compound	symmetry	system	method	calculated minimum direct band gap [eV]	lab value
CuPt-ordered In0.5Al0.5P	-	-	HSE06@PBE	2.406	In0.5Al0.5P (zincblende random alloy, F-43m): smallest direct gap = 2.6 eV (film, low-temperature optical absorption)
Sr2NH	R-3m, #166	-	HSE06@PBE	2.961	-
B3N2As	I-4m2, #119	-	SCAN	1.232	-
1T-HfSe2	-	-	HSE03	1.979	smallest direct gap = 2.02 eV (1T, reflectivity)
MgHgS2	P-4m2	-1% biaxial strain in the (001) plane	HSE06	2.096	-
ordered Zr0.75Ti0.25Se2	Pmm2, #25	atomically thin sheet, thickness of 2 layers	LDA	0.444	-
ordered In0.6Al0.4As	Cm, #8	biaxially strained by +1.5% in the (001) plane	LDA	0.208	-
CaMg2Sb2	P-3m1, #164	biaxially strained by -0.5% in the (0001) plane	GGA-PBEsol	1.468	-